Task: estimate the r2SCAN result for Ca₃AlGa₂Si₂NbO₁₄ (space group #5) (uniaxial strain ε = -0.5% along [100]).
Answer: softest optical mode frequency at q = 0 (negative if unstable) 57.31 cm-1, average electronic part of the relative permittivity 3.291 and static refractive index n(0) averaged over directions 1.814

Q: What does r2SCAN+rVV10 give for Pm-3m Pd3Sn(100) on I41/amd MoB(001)?
A: The W_sep is 3.89 J/m², the closest atomic contact across the interface is 2.03 angstrom and the work function difference (Pd₃Sn minus MoB) is 0.33 eV.

Task: estimate the r2SCAN+rVV10 result for the zirconium selenide ZrSe₃ (space group #63) (remark: has imaginary modes; without LO-TO splitting).
Answer: highest-frequency Γ mode without LO–TO splitting 301 cm-1
Experiment gives ZrSe3 (monoclinic quasi-1D ZrSe3, P21/m) a highest zone-centre phonon of 300 cm⁻¹ (Raman scattering).

Task: estimate the r2SCAN result for the titanium nickel palladium arsenide Ti₃Ni₂Pd₂As₄ (space group #6).
Answer: incompressibility 144 GPa

Task: estimate the PBEsol result for KAg₂PS₄ (space group #121).
Answer: volume 22 Å³/atom
As measured, KAg2PS4 (I-42m) has a volume of 22.56 Å³/atom (diffraction).

Q: What does M06-2X give for BaLaFeSnO₆ (space group #7) (FM)?
A: The computed E_g is 7.2 eV.

Q: What does PBEsol give for the calcium lead hafnium oxide Ca₂PbHfO₆ (space group #11)?
A: The crystal density is 7.16 g/cm³ and the E_hull (compound itself excluded from the hull) is 19 meV per atom.

Q: What does r2SCAN+rVV10 give for Cu2Ga2Te3S (space group C2) (at 300 K)?
A: The median free path ℓ of the phonons that carry heat is 120 nm, the median heat-carrier speed is 2.1 km/s and the median relaxation time τ of the heat carriers is 52 ps.

Q: What does r2SCAN+rVV10 with HSE06 band edges give for a R32 Ni₃S₂(101̄1)/Pna2₁ BiInO₃(110) Schottky contact (remark: this method failed a lab check: a barrier's change between two metals on one substrate)?
A: The hole Schottky barrier is 2.29 eV.

Q: What does HSE06 give for the nickel fluoride NiF₃ (space group #12)?
A: The computed E_g (direct) is 3.08 eV.

Q: What does r2SCAN shifted to the HSE06 gap with spin–orbit coupling give for La2I3Cl3 (space group P-6)?
A: The E_onset (direct absorption, α = 1/μm) is 3.64 eV, the computed E_onset − E_g is 0.06 eV, the E_onset (direct absorption, α = 10/μm) is 4.02 eV, the α_dir(589 nm) is 0.00 per μm and the photovoltaic efficiency limit of a 0.5 μm film from direct optical transitions is 0.8 %.

Q: What does r2SCAN+rVV10 give for CdSiSb₂ (space group #122) (at 300 kelvin)?
A: The κ_lat (a axis) is 6.2 W/m-K, the κ_lat (b axis) is 6.2 W/m-K and the lattice part of the thermal conductivity along c is 5.5 W/m-K.

Task: estimate the r2SCAN+D3(BJ)-ATM result for the (112̄0) face of bismuth gallium oxide BiGaO₃ (space group #148) (10.3 Å thick).
Answer: surface electron affinity χ 3.1 eV

Task: estimate the r2SCAN+rVV10 result for a P4̄m2 AlGaAs₂(001) [zincblende (100)]/F4̄3m AlAs(100) stack, coincidence cell 2.
Answer: minimum atom–atom separation across the interface 2.45 angstrom and interfacial dipole -0.02 eV

Task: estimate the r2SCAN+rVV10 result for the francium technetium bromide Fr₂TcBr₆ (space group #225).
Answer: distance to the convex hull 0.0 meV per atom, crystal density 5.46 g/cm³ and formation energy per atom including spin-orbit coupling -1.336 eV atom⁻¹

Q: What does r2SCAN give for the niobium molybdenum germanide NbMoGe (space group #62)?
A: The interband contribution to ε_2 at 3 eV is 19 and the interband contribution to ε_2 at 5 eV is 10.